Reported measurements

Sr2RuO4 (K2NiF4 type, I4/mmm, 14 atoms per cell) by measurement -> unit-cell volume 191.2 Å³, or 13.66 Å³ per atom
Sr2VO4 (I4/mmm, Z = 2, powder, 305 K, synchrotron XRD) by measurement -> unit-cell volume 185 Å³, or 13.21 Å³ per atom
K3Fe5F15 (Pba2, 46 atoms per cell, diffraction) by measurement -> unit-cell volume 642.2 Å³, or 13.96 Å³ per atom
Ca3N2 (Ia-3, 80 atoms per cell) by measurement -> unit-cell volume 1513 Å³, or 18.91 Å³ per atom
LaCu2 (P6/mmm, 3 atoms per cell, diffraction) by measurement -> unit-cell volume 62.44 Å³, or 20.81 Å³ per atom
N (β, P63/mmc, 4 atoms per cell, below -210.00 C) by measurement -> unit-cell volume 93.81 Å³, or 23.45 Å³ per atom
KSi2P3 (C2/c, 96 atoms per cell, 296 K, diffraction) by measurement -> unit-cell volume 2154 Å³, or 22.44 Å³ per atom
BaCrO4 (Pnma, Z = 4, powder X-ray diffraction at ambient conditions) by measurement -> unit-cell volume 369.5 Å³, or 15.40 Å³ per atom
KCu2Se2 (Fmmm, 20 atoms per cell, diffraction) by measurement -> unit-cell volume 438.3 Å³, or 21.91 Å³ per atom
Cs2Mo6Te6 (P63/m, Z = 1) by measurement -> unit-cell volume 404.8 Å³, or 28.91 Å³ per atom
Ti (β, bcc, Im-3m, 2 atoms per cell) by measurement -> unit-cell volume 35.9 Å³, or 17.95 Å³ per atom
Lu (A3 (hP2), P63/mmc, 2 atoms per cell, 293 K) by measurement -> unit-cell volume 59.03 Å³, or 29.52 Å³ per atom
NaAl11O17 (P63/mmc, Z = 2, diffraction) by measurement -> unit-cell volume 610.9 Å³, or 10.53 Å³ per atom
Th2Co7 (P63/mmc, 36 atoms per cell, diffraction) by measurement -> unit-cell volume 539.5 Å³, or 14.98 Å³ per atom
C8H8N3O4 (C2, 92 atoms per cell, 295 K, diffraction) by measurement -> unit-cell volume 927.9 Å³, or 10.09 Å³ per atom
K2PtC4N4Cl2 (P21/c, Z = 2, diffraction) by measurement -> unit-cell volume 523.8 Å³, or 20.15 Å³ per atom
PbPd3 (ordered Cu3Au type, Pm-3m, 4 atoms per cell) by measurement -> unit-cell volume 65.04 Å³, or 16.26 Å³ per atom
TlYSe2 (α-NaFeO2 type, R-3m, hexagonal axes, 12 atoms per cell) by measurement -> unit-cell volume 355.3 Å³, or 29.61 Å³ per atom
In2S3 (β, tetragonal, spinel type, I41/amd, 80 atoms per cell) by measurement -> unit-cell volume 1876 Å³, or 23.45 Å³ per atom
Mg3Fe2Si3O12 (Ia-3d, Z = 8, diffraction) by measurement -> unit-cell volume 1511 Å³, or 9.45 Å³ per atom
GaAl11O17 (β-alumina, P63/mmc, Z = 2, single crystal, ion-exchanged from Na β-alumina with about 25% excess soda, X-ray diffraction) by measurement -> unit-cell volume 617 Å³, or 10.64 Å³ per atom
K3B3O6 (R-3c, hexagonal axes, Z = 6, X-ray diffraction) by measurement -> unit-cell volume 1035 Å³, or 14.37 Å³ per atom
Ca2AlF7 (Pnma, Z = 4, diffraction) by measurement -> unit-cell volume 513.5 Å³, or 12.84 Å³ per atom
ZnS (hexagonal, P63mc, 4 atoms per cell) by measurement -> unit-cell volume 79.11 Å³, or 19.78 Å³ per atom